{"formula": "Cs2CoSe2", "sg": "Ibam", "xc": "r2SCAN+rVV10", "remark": "without LO-TO splitting", "highest Γ-point phonon frequency [cm^-1]": 232}
{"formula": "Ta5Mo2 intermetallic", "sg": "No. 139", "xc": "PET-OMAD-S (machine-learned potential)", "remark": "without LO-TO splitting", "highest Γ-point phonon frequency [cm^-1]": 218}
{"formula": "calcium tungsten oxide (CaWO4)", "sg": "No. 13", "xc": "DFT (r2SCAN)", "remark": "without LO-TO splitting", "highest Γ-point phonon frequency [cm^-1]": 911, "measured": "CaWO4 (I41/a): highest zone-centre phonon = 910 cm⁻¹ (spontaneous Raman)"}
{"formula": "praseodymium nickel zirconium oxide (Pr2NiZrO6)", "sg": "No. 14", "xc": "r2SCAN+U", "remark": "without LO-TO splitting", "highest Γ-point phonon frequency [cm^-1]": 684}
{"formula": "Y6C2NTe3", "sg": "No. 12", "xc": "DFT-PBEsol", "remark": "without LO-TO splitting", "highest Γ-point phonon frequency [cm^-1]": 406}
{"formula": "Fe3CoPt2 intermetallic", "sg": "No. 123", "xc": "DFT (r2SCAN)", "remark": "without LO-TO splitting", "highest Γ-point phonon frequency [cm^-1]": 274}
{"formula": "AlNb2Mo intermetallic", "sg": "No. 71", "xc": "MACE-MPA-0 (machine-learned potential)", "remark": "without LO-TO splitting", "highest Γ-point phonon frequency [cm^-1]": 233}
{"formula": "α-quartz GeO2", "sg": "P3121", "case": "-3% biaxial strain in the (0001) plane", "xc": "DFT-PBEsol", "remark": "without LO-TO splitting", "highest Γ-point phonon frequency [cm^-1]": 897, "measured": "unstrained GeO2 (P3121): highest zone-centre phonon = 960 cm⁻¹ (Raman)"}
{"formula": "BaPtAlSn2 intermetallic", "sg": "No. 44", "case": "lattice fixed to that of BaPtInSn2", "xc": "DFT (r2SCAN)", "remark": "without LO-TO splitting", "highest Γ-point phonon frequency [cm^-1]": 196}
{"formula": "C8H7SbO2", "sg": "No. 4", "xc": "rVV10", "remark": "without LO-TO splitting", "highest Γ-point phonon frequency [cm^-1]": 3138}
{"formula": "ZrPd2In", "sg": "P63/mmc", "xc": "PET-OMAD-S (machine-learned potential)", "remark": "without LO-TO splitting", "highest Γ-point phonon frequency [cm^-1]": 203}
{"formula": "2H-WSe2", "sg": "P63/mmc", "xc": "r2SCAN+D3", "remark": "without LO-TO splitting", "highest Γ-point phonon frequency [cm^-1]": 311, "measured": "highest zone-centre phonon = 310 cm⁻¹ (resonant Raman scattering)"}
{"formula": "aluminum titanium nitride (AlTiN2)", "sg": "No. 123", "xc": "DFT (r2SCAN)", "remark": "without LO-TO splitting", "highest Γ-point phonon frequency [cm^-1]": 620}
{"formula": "strontium hafnium oxide (SrHfO3)", "sg": "No. 167", "xc": "DFT (r2SCAN)", "remark": "has imaginary modes; without LO-TO splitting", "highest Γ-point phonon frequency [cm^-1]": 825}
{"formula": "BaZn2Sb2", "sg": "Pnma", "xc": "r2SCAN+rVV10", "remark": "without LO-TO splitting", "highest Γ-point phonon frequency [cm^-1]": 200}
{"formula": "cerium thorium oxide (CeTh7O16)", "sg": "No. 225", "xc": "DFT (r2SCAN)", "remark": "without LO-TO splitting", "highest Γ-point phonon frequency [cm^-1]": 596}
{"formula": "gold cadmium gallium telluride (AuCdGaTe3)", "sg": "No. 8", "xc": "DFT (r2SCAN)", "remark": "without LO-TO splitting", "highest Γ-point phonon frequency [cm^-1]": 211}
{"formula": "SrMgPd2Zn intermetallic", "sg": "No. 119", "xc": "DFT-PBEsol", "remark": "without LO-TO splitting", "highest Γ-point phonon frequency [cm^-1]": 265}
{"formula": "CaH4P2O8", "sg": "No. 2", "xc": "DFT (r2SCAN)", "remark": "has imaginary modes; without LO-TO splitting", "highest Γ-point phonon frequency [cm^-1]": 3488}
{"formula": "AlScCO", "sg": "No. 166", "xc": "DFT (r2SCAN)", "remark": "without LO-TO splitting", "highest Γ-point phonon frequency [cm^-1]": 759}
{"formula": "C6H6N2O2", "sg": "Pna21", "case": "at 4 GPa", "xc": "HSE06+D3", "remark": "without LO-TO splitting", "highest Γ-point phonon frequency [cm^-1]": 3486}
{"formula": "MgCdTe2", "sg": "P-4m2", "xc": "r2SCAN+rVV10", "remark": "without LO-TO splitting", "highest Γ-point phonon frequency [cm^-1]": 260}
{"formula": "tin niobium molybdenum oxide (SnNbMoO6)", "sg": "No. 102", "xc": "r2SCAN+U", "remark": "without LO-TO splitting", "highest Γ-point phonon frequency [cm^-1]": 786}
{"formula": "Ga4HgP4Te", "sg": "No. 160", "xc": "DFT (r2SCAN)", "remark": "without LO-TO splitting", "highest Γ-point phonon frequency [cm^-1]": 371}